First-principles data

With HSE, we obtain for K2SeBr2Cl4 (I4/mmm) a calculated E_gap of 2.55 eV. Calculations on CaIn2O4 (Fd-3m) with r²SCAN yield a calculated E_gap of 2.65 eV. When CaIn2O4 (orthorhombic, Pnma) is measured, the band gap is 3.88 eV (powder, diffuse reflectance). With r²SCAN, we obtain for Nb3Au (P4/mmm) a Nb 4d orbital occupancy per atom of 4.3, a centroid of the occupied Nb 4d PDOS (EF = 0) of -1.95 eV, an Au 5d orbital occupancy per atom of 9.5 and a centroid of the occupied Au 5d PDOS (EF = 0) of -5.33 eV. Calculations on Cs2CdNp2Se6 (C2/m) with r2SCAN+rVV10 yield a b-axis electron effective mass of 7.7 m₀ and an electron m* (∥ a) of 15 m₀. With r²SCAN, we obtain for K2PbSi3O9 (P63/m) a shear modulus of 36 GPa and a modulus of elasticity of 92 GPa. With HSE, we obtain for monoclinic GeNb2Te4 (P2_1/c) a calculated E_gap of 0.24 eV. With r²SCAN, we obtain for tetragonal BaCaNb4O12 (P4/mmm) an E_hull of 113 meV per atom, an atomisation energy per atom of 6.56 eV atom⁻¹ and a theoretical density of 4.94 g cm⁻³. With r²SCAN, we obtain for ZnScGaO4 (R3m) an O c-axis RMS displacement at 298 K of 0.079 Å and a root mean square atomic displacement (O, ⊥ c, 298 K) of 0.074 Å. With r²SCAN, we obtain for a (001)-oriented surface of tetragonal CdZnSi2As4 (I-4) (half a layer of CdSi termination above 2 As, from the bulk band edges) an E_vac − E_VBM of 4.66 eV. With r²SCAN, we obtain for 2H-Si a centre wavenumber of the strongest Raman band of 513 cm^-1, an area % of the strongest Raman peak of 63, a Raman efficiency of the strongest peak of 1900 ×10⁻⁹ per cm per sr, a Raman efficiency (total) of 3000 ×10⁻⁹ per cm per sr and an average high-frequency dielectric constant ε∞ of 11.72. Experimentally, Si (cubic, Fd-3m) has an electronic permittivity of 11.7. With PBEsol+D3(BJ), we obtain for SnCd3STe3 (P3m1) (remark: doubtful: it includes the strain energy of another functional's geometry) a ΔHf of -0.27 eV atom⁻¹. With r2SCAN+rVV10, we obtain for orthorhombic Zn2AlAsSe2 (Cmc2_1) a mean atomic volume of 22.6 A^3/atom.